1. Gd2O2(CO3) (Pnma, No. 62): PBEsol ΔSCF, scaled to measurement estimated energy of the first Ce³⁺ 4f–5d absorption band 3.31 eV
2. LaLuB2O6 (P-1, No. 2): r²SCAN+U ΔSCF, scaled to measurement estimated energy of the first Ce³⁺ 4f–5d absorption band 3.32 eV
3. La2SF4 (P-3m1, No. 164): PBEsol ΔSCF, scaled to measurement estimated energy of the first Ce³⁺ 4f–5d absorption band 3.55 eV